MgMnBrCl$_{3}$ (#9) / a study of an altermagnet's splitting in HSE06 (with r2SCAN+U+rVV10's k-mesh correction) / mean altermagnetic splitting in HSE06 0.072 eV
CsAuS (#63) / G₀W₀@HSE06 / least direct gap by G0W0 from HSE06 3.92 eV / excess of the least direct gap over the band gap by G0W0 from HSE06 0.26 eV
rock-salt PbSe, uniaxial [001] strain of +4.5% / SCAN / mean electron effective mass 0.15 m_e; vs experiment: unstrained PbSe (Fm-3m): electron mass = 0.3 m_e (density-of-states)
FeGe2SbO8 (Pm) / r2SCAN+U / density 6.08 g/cm³ / energy above competing phases 52 meV/atom
RbRh$_{2}$VSe$_{6}$ (#12) / r2SCAN+rVV10 (remark: the magnetic order is undecided) / largest atomic moment 1.69 μB / magnetisation 0.07 T / size of the spin polarisation at Fermi level 52 % / lead of parallel spins over the best other order 1 meV per magnetic atom
Suzuki phase Li$_{6}$MgF$_{8}$, compare: mixture / BEEF-vdW / formation energy in BEEF-vdW -3.158 eV per atom / spread of the formation energy over BEEF-vdW's ensemble 0.247 eV per atom / spread of the energy above the mixture of its competing phases 11 meV per atom / share of the ensemble in which it lies below the mixture of its competing phases 0.0 %
Ru$_{3}$Rh (#221) / SCAN / volume 13.2 Å³/atom
cubic perovskite SrMnO$_{3}$, transition: Néel / r2SCAN+U fit to orders / Curie-Weiss temperature by the fit to orders -336 K / magnon bandwidth by the fit to orders 40 meV / magnon speed by the fit to orders 13.1 km/s
La2SnPo (P63/mmc), no spin / DFT-r2SCAN / density 6.72 g/cm³ / cohesive energy 4.58 eV/atom / states at Fermi level 0.076 per eV per atom
D022 TiAl$_{3}$ / DFT-PBE / volume 16.0 Å³/atom
tetragonal GaNaTe2 (I4/mcm, tetragonal) / HSEsol / computed band gap 0.82 eV
chalcopyrite NaPN$_{2}$ / DFT-HSE06 / formation energy -0.70 eV/atom
ordered Na$_{0.5}$Li$_{0.5}$MnF$_{3}$ (#7) / DFT-r2SCAN / computed band gap 3.40 eV
RbTcF$_{5}$ (#123) / HSE06+D3 / computed band gap 3.71 eV
WSSe (#160), freestanding sheet, thickness of 4 layers / PBE+D3(BJ) / cleavage energy 0.69 J/m2
Sc(IO$_{3}$)$_{3}$ (#173) / DFT-r2SCAN / computed band gap 4.27 eV; vs experiment: band gap = 4.52 eV (UV-vis-NIR optical absorption edge)